DFT results

Within PET-OMAD-S (machine-learned potential), thortveitite (scandium pyrosilicate) (Sc2Si2O7) is found to have a lowest ω_opt(Γ) (< 0 if imaginary) of 133.8 cm^-1, an average linear CTE at 300 K of 1.729 10⁻⁶/K, an overall Grueneisen parameter (T = 300 K) of 0.342, a C_p at 300 K of 186.2 J/(mol K) and a 298.15 K entropy of 167.3 J/(mol K). Experimentally, it has a linear thermal expansion coefficient of 5.4 10⁻⁶/K (polycrystal, 295 to 1523 K, dilatometry up to 1250 °C).

Within DFT-PBEsol, B3N2P (space group I-4m2, #119) is found to have a 298.15 K entropy of 36.540 J/(mol K).

Within a learned potential, quasi-harmonic to first order, at constant pressure, on a structure that the potential relaxed and DFT didn't, Tl3Hg4Pd2Pr (space group I-4m2, #119) is found to have a heat capacity at constant pressure at 300 K by a learned potential of 255 J/(mol K).

Within DFT-PBEsol, chalcopyrite CGSe (CuGaSe2) is found to have a lowest ω_opt(Γ) (< 0 if imaginary) of 63.89 cm^-1, an average linear CTE at 300 K of 7.689 10⁻⁶/K, an overall Grueneisen parameter (T = 300 K) of 0.898, a C_p at 300 K of 95.00 J/(mol K) and a 298.15 K entropy of 144.84 J/(mol K). Experiment gives it a linear thermal expansion coefficient of 13.1 10⁻⁶/K (in the basal plane, 295 K).

NiLa (space group Cmcm, #63) was studied in PBEsol with the coupling to phonons, where its Sommerfeld constant γ equals 5.95 mJ/(mol K²). Experiment gives it a Sommerfeld coefficient of 5 mJ/(mol K²).

Within DFT-PBEsol, aluminum monophosphide (AlP) (space group I-4m2, #119) is found to have an average linear CTE at 300 K of 2.892 10⁻⁶/K, an overall Grueneisen parameter (T = 300 K) of 0.450, a C_p at 300 K of 41.30 J/(mol K) and a 298.15 K entropy of 42.48 J/(mol K). Experiment gives AlP (F-43m) a linear thermal expansion coefficient of 4.5 10⁻⁶/K (300 K) and a heat capacity of 42.04 J/(mol K) (298.15 K). Experiment gives AlP (zincblende, F-43m) a standard entropy of 47.3 J/(mol K) (298.15 K).

Within PBEsol+DMFT at 600 K, perovskite RhSrO3 (space group Pnma, #62) (double counting: following, kelvin: 600) is found to have a magnetic-ion share of the DMFT DOS at the gap edge where that share is smaller (0 if gapless or if a wide band sets the gap) of 0.0 % and an electronic heat capacity coefficient by DMFT of 24.5 mJ/(mol K²).

Within PET-OMAD-S (machine-learned potential), rock-salt rubidium bromide (RbBr) (space group Fm-3m, #225) (under 3 GPa pressure) is found to have an average linear CTE at 300 K of 19.22 10⁻⁶/K, an overall Grueneisen parameter (T = 300 K) of 1.394, a C_p at 300 K of 50.24 J/(mol K) and a 298.15 K entropy of 97.86 J/(mol K). When RbBr (Fm-3m) at ambient pressure is measured, the Grüneisen parameter is 1.5 (298.15 K, thermodynamic), the heat capacity is 53 J/(mol K) (298 K) and the standard entropy is 110 J/(mol K) (298.15 K, evaluated compilation). When RbBr (NaCl type, Fm-3m) at ambient pressure is measured, the linear thermal expansion coefficient is 38 10⁻⁶/K.

A15 trivanadium silicide (V3Si) (space group Pm-3n, #223) was studied in DFT-PBEsol, where its lowest ω_opt(Γ) (< 0 if imaginary) equals 91.86 cm^-1, its average linear CTE at 300 K equals 7.203 10⁻⁶/K, its overall Grueneisen parameter (T = 300 K) equals 1.485, its C_p at 300 K equals 92.96 J/(mol K) and its 298.15 K entropy equals 97.16 J/(mol K). Experimentally, it has a linear thermal expansion coefficient of 7.5 10⁻⁶/K (single crystal, 295 K), a heat capacity of 91.4 J/(mol K) (298.15 K) and a standard entropy of 101.46 J/(mol K) (298 K).

K3RbF4 (space group Pm-3m, #221) was studied in PET-OMAD-S (machine-learned potential), where its average linear CTE at 300 K equals 33.64 10⁻⁶/K, its overall Grueneisen parameter (T = 300 K) equals 1.592, its C_p at 300 K equals 199.76 J/(mol K) and its 298.15 K entropy equals 290.72 J/(mol K).

LaNi5 (space group F-43m) (double counting: fixed, kelvin: 600) was studied in PBEsol+DMFT at 600 K with a fixed double counting, paramagnetic, where its E_g (DMFT, paramagnetic) equals 0.0 eV, its mass enhancement m*/m from DFT+DMFT equals 2.1, its DMFT-calculated electronic heat capacity coefficient per f.u. equals 32.3 mJ/(mol K²), its largest long-lived local moment along one axis in paramagnetic DMFT equals 0.6 μ_B and its largest instantaneous local magnetic moment along one axis from DMFT equals 1.05 μ_B. Measurements on LaNi5 (Haucke compound, P6/mmm) find a band gap of 0 eV (a metal, no gap). Measurements on LaNi5 (P6/mmm) find a Sommerfeld coefficient of 34.02 mJ/(mol K²).

Within a learned potential, harmonic, at constant volume, on a structure that the potential relaxed and DFT didn't, BePtSr (space group P213, #198) is found to have a MLIP harmonic C_V(298 K) of 67.2 J/(mol K).

Within DFT-PBEsol, Sn3STe2 (space group P-3m1, #164) is found to have an average linear CTE at 300 K of 23.33 10⁻⁶/K, a basal-plane linear expansion coefficient α_⊥ at 300 K of 26.07 10⁻⁶/K, a linear expansion coefficient α_∥c at 300 K of 17.85 10⁻⁶/K, an overall Grueneisen parameter (T = 300 K) of 2.497, a C_p at 300 K of 154.74 J/(mol K) and a 298.15 K entropy of 289.32 J/(mol K).

Within PBEsol, quasi-harmonic to first order, at constant pressure, with the electrons' part, if any, Rh8Ni12V3B6 (space group Fm-3m, #225) is found to have a C_p at 300 K (PBEsol) of 647 J/(mol K).

antifluorite dilithium sulfide (Li2S) (under 10 GPa pressure) was studied in PET-OMAD-S (machine-learned potential), where its lowest ω_opt(Γ) (< 0 if imaginary) equals 457.1 cm^-1, its average linear CTE at 300 K equals 11.69 10⁻⁶/K, its overall Grueneisen parameter (T = 300 K) equals 1.196, its C_p at 300 K equals 57.12 J/(mol K) and its 298.15 K entropy equals 46.62 J/(mol K). In the lab, Li2S (cubic, Fm-3m) at ambient pressure shows a standard entropy of 60.7 J/(mol K) (298 K).

Within DFT-PBEsol, Zn4Te3Se (space group P-43m, #215) is found to have an average linear CTE at 300 K of 8.214 10⁻⁶/K, an overall Grueneisen parameter (T = 300 K) of 0.878, a C_p at 300 K of 192.96 J/(mol K), a 298.15 K entropy of 318.96 J/(mol K) and a linear birefringence (e-ray index minus o-ray index) of 0.000.

MgGa2 (space group P63/mmc) (at: M) was studied in PBEsol, harmonic, where its ratio of upper to lower edge frequency of the lowest phonon band gap (PBEsol, 1 if no gap) equals 1, its zero-point vibrational energy calculated with PBEsol equals 27.0 meV atom⁻¹, its harmonic lattice entropy at 298 K from PBEsol phonons equals 111.3 J/(mol K) and its PBEsol minimum phonon frequency at M (imaginary frequencies shown as negative) equals 2 cm^-1.

lime (CaO) (under 8 GPa pressure) was studied in PET-OMAD-S (machine-learned potential), where its average linear CTE at 300 K equals 8.152 10⁻⁶/K, its overall Grueneisen parameter (T = 300 K) equals 1.317, its C_p at 300 K equals 41.56 J/(mol K) and its 298.15 K entropy equals 37.54 J/(mol K). Experiment gives CaO (Fm-3m) at ambient pressure a linear thermal expansion coefficient of 13.1 10⁻⁶/K, a Grüneisen parameter of 1.27, a heat capacity of 42.24 J/(mol K) and a standard entropy of 39.75 J/(mol K).

Cs2P4S11 (space group C2, #5) was studied in r2SCAN+rVV10, harmonic, where its upper edge divided by lower edge of the lowest-frequency gap in the r2SCAN phonon spectrum (set to 1 without a gap) equals 1.05, its DFT-r2SCAN zero point energy equals 47.2 meV atom⁻¹, its r2SCAN phonon entropy S_ph(298 K) equals 517 J/(mol K) and its harmonic phonon specific heat C_ph at 298 K using the r2SCAN functional equals 360 J/(mol K).

Within PET-OMAD-S (machine-learned potential), YLiS2 (space group R-3m, #166) is found to have a lowest ω_opt(Γ) (< 0 if imaginary) of 160.9 cm^-1, an average linear CTE at 300 K of 21.85 10⁻⁶/K, a basal-plane linear expansion coefficient α_⊥ at 300 K of 16.49 10⁻⁶/K, a linear expansion coefficient α_∥c at 300 K of 32.58 10⁻⁶/K, an overall Grueneisen parameter (T = 300 K) of 1.683 and a C_p at 300 K of 94.88 J/(mol K).

Sc2O2Se (space group P-3m1, #164) (temperature: 300) was studied in self-consistent phonons (a learned potential corrected by PBEsol, on DFT's structure as the potential relaxed it when warm), where its F_vib(300 K) from SCPH with a PBEsol-corrected MLIP equals 26.4 meV atom⁻¹, its S_vib(300 K) from SCPH with a PBEsol-corrected MLIP equals 106.5 J/(mol K) and its T_min for dynamical stability (SCPH, PBEsol-corrected MLIP) equals 0.0 K.

Within PET-OMAD-S (machine-learned potential), BeMgZnTe3 (space group P3m1) is found to have a 298.15 K entropy of 216.12 J/(mol K).

Within DFT-PBEsol, rock-salt LaP (space group Fm-3m) (at 4 GPa) is found to have an average linear CTE at 300 K of 6.904 10⁻⁶/K, an overall Grueneisen parameter (T = 300 K) of 1.261, a C_p at 300 K of 47.26 J/(mol K) and a 298.15 K entropy of 64.22 J/(mol K). Measurements on LaP (Fm-3m) at ambient pressure find a heat capacity of 44.36 J/(mol K) (single crystal, 300 K, relaxation calorimetry).

SnSi3 (space group R3m) was studied in PET-OMAD-S (machine-learned potential), where its 298.15 K entropy equals 105.08 J/(mol K).

Within PET-OMAD-S (machine-learned potential), AlScN2 (space group P4/mmm, #123) is found to have a 298.15 K entropy of 62.76 J/(mol K).

NaNi3O6 (space group C2/m) was studied in a learned potential, harmonic, at constant volume, on a structure that the potential relaxed and DFT didn't, where its MLIP harmonic C_V(298 K) equals 175 J/(mol K).

Within a learned potential, quasi-harmonic to first order, at constant pressure, on a structure that the potential relaxed and DFT didn't, AlNiSi2 (space group P3m1, #156) is found to have a heat capacity at constant pressure at 300 K by a learned potential of 86.0 J/(mol K).

Ir2LaSi2 (space group I4/mmm, #139) was studied in DFT-PBEsol, where its lowest ω_opt(Γ) (< 0 if imaginary) equals 115.4 cm^-1, its average linear CTE at 300 K equals 7.088 10⁻⁶/K, its overall Grueneisen parameter (T = 300 K) equals 1.575, its C_p at 300 K equals 114.60 J/(mol K) and its 298.15 K entropy equals 148.80 J/(mol K).

Y2IClO6 (space group P1, #1) (element: I) was studied in a learned potential, harmonic, on a structure that the potential relaxed and DFT didn't, where its ω_upper/ω_lower of the lowest phonon gap (MLIP, 1 if none) equals 1.05, its zero-point vibrational energy (ZPVE) from a machine-learning interatomic potential equals 67.4 meV atom⁻¹, its vibrational contribution to the entropy at T = 298 K (ML potential) equals 206 J/(mol K) and its centroid of the I partial VDOS from a machine-learned force field (MLFF) equals 293 cm^-1.

Within PET-OMAD-S (machine-learned potential), BaMg2P2 (space group P-3m1) is found to have a lowest ω_opt(Γ) (< 0 if imaginary) of 106.2 cm^-1, an average linear CTE at 300 K of 13.67 10⁻⁶/K, a basal-plane linear expansion coefficient α_⊥ at 300 K of 12.60 10⁻⁶/K, a linear expansion coefficient α_∥c at 300 K of 15.80 10⁻⁶/K, an overall Grueneisen parameter (T = 300 K) of 1.415 and a C_p at 300 K of 116.40 J/(mol K).

Within PET-OMAD-S (machine-learned potential), Ga3InP4 (space group P-4m2, #115) is found to have a lowest ω_opt(Γ) (< 0 if imaginary) of 60.70 cm^-1, an average linear CTE at 300 K of 5.051 10⁻⁶/K, an overall Grueneisen parameter (T = 300 K) of 0.652, a C_p at 300 K of 177.92 J/(mol K) and a 298.15 K entropy of 229.12 J/(mol K).

Within a learned potential, quasi-harmonic to first order, at constant pressure, on a structure that the potential relaxed and DFT didn't, Ru3VLa2Si4 (space group C222, #21) is found to have a heat capacity at constant pressure at 300 K by a learned potential of 225 J/(mol K).